First-principles data

Pt5AgSi in P4/mmm | r2SCAN | rms electron speed at EF: 0.56 ×10⁶ m/s | logarithmic average phonon frequency ω_log: 11 meV | λ-weighted rms phonon frequency √⟨ω²⟩: 14 meV | λ⟨(ħω)²⟩: 84 meV² | median phonon energy weighted by α²F(ω)/ω: 10 meV | maximum phonon energy: 47 meV
Sr3Mg7Ga4 in C2/m | r2SCAN | E_form: -0.29 eV atom⁻¹
ordered Mg0.5Zn0.5Se in P-4m2, Zn(Se), at the allowed chemical potentials that minimize its formation energy | r2SCAN+rVV10 with HSE06 band edges (remark: further charges may be stable) | formation energy for EF in the middle of the band gap: 2.87 eV
Ti2Pd5Pt in Pbam | r2SCAN | imaginary part of the dielectric constant due to interband transitions at 0.5 eV: 8.3 | imaginary part of the dielectric constant due to interband transitions at 0.75 eV: 16 | imaginary part of the dielectric constant due to interband transitions at 1 eV: 26 | imaginary part of the dielectric constant due to interband transitions at 1.25 eV: 42 | imaginary part of the dielectric constant due to interband transitions at 1.5 eV: 50 | imaginary part of the dielectric constant due to interband transitions at 2 eV: 54
NdRu2AsP in I4mm, on the lattice of LaRu2AsP | HSE06 | magnetization M: 0.74 μB per atom
MnSb3 in Im-3 | r2SCAN | largest local moment: 3.80 μ_B | saturation magnetisation μ_0M_s: 0.00 T | abs((N_↑ − N_↓)/(N_↑ + N_↓)) at EF: 0.00 % | energetic preference for ferromagnetism over the lowest-lying alternative ordering: -16 meV per magnetic atom
Ag6SiO4(SeO4) in I41/amd | r2SCAN with spin–orbit coupling (remark: The undoped crystal's own electrons and holes change the coefficient by 10 μV/K or more up to 10²⁰ per cm³ at 300 K, up to 10²⁰ at 600 K and up to 10²¹ at 900 K, and the second set's often at heavier doping and lower temperature too. Those values, of which some even have their sign reversed, hang on the gap, and on giving electrons and holes the same relaxation time. r2SCAN can close a real gap. HSE06 gives these bands a gap of 0.81 eV) | Seebeck coefficient along a at zero doping and T = 300 K: -33 μV K⁻¹ | Seebeck coefficient along a at zero doping and T = 600 K: -45 μV K⁻¹ | Seebeck coefficient along a at zero doping and T = 900 K: -68 μV K⁻¹ | Sc (undoped, 300 K): -78 μV K⁻¹ | Sc (undoped, 600 K): -82 μV K⁻¹ | Sc (undoped, 900 K): -101 μV K⁻¹
C13H14Br2 in P-1 | r2SCAN+rVV10 shifted to the HSE06 gap | photon energy at which the direct absorption coefficient reaches 1 μm⁻¹: 5.41 eV | calculated blueshift of the absorption onset from the bandgap: 0.13 eV | photon energy at which the direct absorption coefficient reaches 10 μm⁻¹: 6.20 eV | α_dir(589 nm): 0.00 per μm | theoretical maximum power conversion efficiency of a 0.5 μm thick solar cell from direct absorption: 0.0 %
TiFeOs2Al2(1 1 0) in Cmmm | r2SCAN | γ_surf: 2.59 J/m2
Ra3Bi4O12 in P4/mmm, spin-orbit: if heavy | Eliashberg theory (on r2SCAN's linear response, with PBEsol's spin-orbit correction) | superconducting transition temperature from isotropic Eliashberg theory: 5.1 K | anisotropic Eliashberg Tc with the r2SCAN functional (incl. SOC correction, if any): 5.0 K | electron-phonon coupling constant λ: 0.57 | ω_log (r2SCAN, with any SOC correction): 36.9 meV | linear specific heat coefficient γel (r2SCAN, incl. any SOC correction): 6.03 mJ/(mol K²) | clean-limit λL (r2SCAN, SOC-corrected where applicable): 78 nm
Mg4V2O9 in P-3c1 | r2SCAN | E_above_hull: 70 meV per atom | cohesive energy: 5.57 eV atom⁻¹ | calculated density: 3.83 g cm⁻³
LaInHgS3 in Cmcm, [100] axis strained uniaxially by +0.5% | r2SCAN | calculated bandgap energy: 0.98 eV
CaGa in Pnma | r2SCAN | imaginary part of the dielectric constant due to interband transitions at 3 eV: 9.0 | imaginary part of the dielectric constant due to interband transitions at 5 eV: 5.7
Ag3Mg2RuO6 in C2/m | r2SCAN with spin–orbit coupling | magneto-crystalline anisotropy energy density K_MCA: 0.77 MJ/m³ | MAE: 0.67 meV per magnetic atom
Fe2Ni2Ir in C2/m | r2SCAN | DOS at EF with SOC: 0.59 per eV per atom | SOC-corrected cohesive energy: 5.03 eV atom⁻¹
ZrPtAl in Pnma | r2SCAN | reflectance at 450 nm: 45 % | reflectance at 550 nm: 49 % | reflectance at 633 nm: 52 % | reflectance at 650 nm: 53 %
Dy4FeGa12 in Im-3m | r2SCAN | electronic DOS at the Fermi energy: 0.25 per eV per atom
CaMg3O4 in Pmmm | r2SCAN | highest infrared-active longitudinal optical mode frequency: 701 cm^-1
orthorhombic silver(II) fluoride | r2SCAN and HSE06 | highest infrared-active longitudinal optical mode frequency: 532 cm^-1
NdZnAsO in P4/nmm, electrons | HSE06 | thermopower at 300 K for a doping level of 1e+18 cm⁻³: -357 μV K⁻¹ | thermopower at 300 K for a doping level of 1e+19 cm⁻³: -182 μV K⁻¹ | thermopower at 300 K for a doping level of 1e+20 cm⁻³: -92 μV K⁻¹ | thermopower at 300 K for a doping level of 1e+21 cm⁻³: -33 μV K⁻¹
4H-SiC in P63mc, P on C's site next to vanadium (V, which isn't a vacancy) on Si's site | r2SCAN | relative energy of the most stable configuration found at 3.15 Å separation (q = +2, closest pair set to zero): 0.60 eV | relative energy of the most stable configuration found at 3.61 Å separation (q = +2, closest pair set to zero): 0.64 eV | relative energy of the most stable configuration found at 4.4 Å separation (q = +2, closest pair set to zero): 0.58 eV
rhombohedral lanthanum oxyfluoride in R-3m | r2SCAN | compression modulus: 119 GPa
MgPd9Sn2 in P4/mmm | r2SCAN | shortest Mg–Pd bond length: 2.79 Å | distance between nearest palladium atoms: 2.79 Å | shortest Pd–Sn bond length: 2.80 Å
Ba3Ta4O12(2 1 1) in Im-3m | r2SCAN | γ_surf: 1.39 J/m2
SrTiNiAs2 in I-4m2 | r2SCAN | shear modulus: 30.3 GPa | elastic modulus (E): 79.6 GPa | lateral contraction ratio ν: 0.31 | calculated density: 5.62 g cm⁻³ | bulk modulus (K): 70.1 GPa | A^U: 0.41
hexagonal-diamond germanium | r2SCAN | cell volume per atom: 22.8 Å3/atom [lab value: Ge (Fd-3m): volume 22.64 Å³/atom (298 K, diffraction)]
Ti6Mn6Fe3Ga2Si in C2/m | r2SCAN | calculated density: 6.23 g cm⁻³ | cohesive energy: 4.27 eV atom⁻¹ | DOS at the Fermi level: 0.71 per eV per atom
K7SrBi2B15O30 in R32 | r2SCAN | E(VB) − E(VB−1): 0.03 eV
VWB3 in Cmcm | r2SCAN | absorption cross section per unit volume of a small sphere in water from 400 to 700 nm: 17 μm²/μm³ | absorption cross section per unit volume of a small sphere in water from 700 to 1350 nm: 3.9 μm²/μm³
Na3AgO2 in Ibam | r2SCAN with spin–orbit coupling | S_undoped(900 K): -244 μV K⁻¹
CaV2O2F8 in C2/m | r2SCAN+rVV10 | EFG tensor eigenvalue Vzz for Ca: 2.00 ×10²¹ V/m² | electric field gradient asymmetry η at the calcium nucleus: 0.47 | Ca quadrupolar coupling magnitude: 1.97 MHz | highest nuclear quadrupole resonance frequency of calcium: 0.413 MHz | EFG tensor eigenvalue Vzz for V: -2.08 ×10²¹ V/m² | electric field gradient asymmetry η at the vanadium nucleus: 0.66
La4Ni3O10 in I4/mmm | r2SCAN | shear modulus: 94 GPa | elastic modulus (E): 241 GPa